Calculated properties

Cs2AgFeCl6 in Fm-3m was studied in r²SCAN+U+rVV10, where its mean-field transition temperature T$_{MF}$ equals 90 K, its T$_{CW}$ equals -271 K, its total magnon bandwidth W$_{mag}$ equals 19 meV and its maximum spin-wave velocity equals 14 km s⁻¹.
TeSe$_{2}$ in C2/m was studied in r²SCAN+rVV10 shifted to the HSE06 gap, where its computed offset of the absorption onset above the band gap equals 0.42 eV, its direct absorption edge (α = 10 μm⁻¹) equals 1.87 eV, its α$_{direct}$ at λ = 589 nm equals 19 per μm and its ideal solar cell efficiency for a 0.5 μm thick absorber with direct absorption only equals 20.4 %.
MoP on 6H-SiC(0001) was studied in r²SCAN with HSE06 band edges (remark: this method failed its lab check), where its Φ$_{Bn}$ equals 0.12 eV and its Φ$_{Bp}$ equals 2.79 eV.
In$_{4}$Pd$_{2}$Lu$_{5}$ in Pbam was studied in r2SCAN, where its Lu–Pd nearest-neighbor distance equals 2.78 Å, its Pd–In nearest-neighbor distance equals 2.90 Å and its Lu–In nearest-neighbor distance equals 3.15 Å.
Within HSE06, Cd$_{3}$PbS$_{4}$ in Pm (+1.5% biaxial strain in the (001) plane) is found to have a computed bandgap of 1.64 eV.
Within PBEsol+D3, In$_{2}$Mg$_{2}$O$_{5}$ in P6$_{3}$/mmc (remark: doubtful: it includes the strain energy of another functional's geometry) is found to have an E$_{form}$ of -2.21 eV per atom.
Within r²SCAN+rVV10 shifted to the HSE06 gap, Ga$_{2}$Rb$_{2}$As$_{2}$O in C2/m is found to have a long-wavelength index of refraction of 2.56, a high-frequency dielectric constant of 6.53, an optical constant n at 589 nm of 2.97, a Δn (long-wavelength limit) of 0.503, a Δn(589 nm) of 0.913 and a direct absorption edge (α = 1 μm⁻¹) of 2.07 eV.
Zn$_{5}$Ag$_{2}$Ru in I4/mmm was studied in r2SCAN, where its shear modulus equals 45.2 GPa, its elastic modulus (E) equals 121 GPa, its Poisson's ratio ν equals 0.34, its theoretical density equals 9.21 g/cm3, its B equals 125 GPa and its universal elastic anisotropy index equals 2.0.
The (100) surface of Si2ON2 in Imm2 was studied in r2SCAN, where its surface energy equals 1.89 J m-2.
CrAl$_{2}$O$_{5}$ in Cmcm was studied in r²SCAN+U, where its Cr–O nearest-neighbor distance equals 1.80 Å and its Al–O nearest-neighbor distance equals 1.83 Å.
Within rVV10, MgGeO3 in P21/m (+1.2% biaxial strain in the (001) plane) is found to have an average volume per atom of 12.6 Å^3/atom. As measured, unstrained MgGeO3 (C2/c) has a volume of 10.88 Å³/atom (293 K, diffraction).
AgTa2Te4 in Pm was studied in r²SCAN+rVV10 (remark: metallic, and in good metals electrons carry most of the heat), where its B/G ratio equals 2.25, its v$_{l}$ equals 3.23 km s⁻¹, its transverse sound velocity equals 1.71 km s⁻¹, its mean sound velocity v$_{m}$ equals 1.91 km s⁻¹, its T$_{Debye}$ equals 192 K and its theoretical minimum κ$_{L}$ equals 0.42 W m-1 K-1.
Within PET-OMAD-S (machine-learned potential), HfZr7Si8 in Cm is found to have an average volume per atom of 17.2 Å^3/atom.
RaGd2Si3O10 in P21/m was studied in r2SCAN, where its magnetic moment per atom equals 0.00 μB/atom.
rock-salt HoN was studied in HSE06 (remark: 4f levels left out), where its computed bandgap equals 0.90 eV. When HoN (Fm-3m) is measured, the smallest direct gap is 1.48 eV (film, optical spectroscopy).
Within EAM (force field), Ta$_{7}$Zr in P4/mmm (remark: without LO-TO splitting) is found to have a top zone-centre optical mode of 193 cm-1.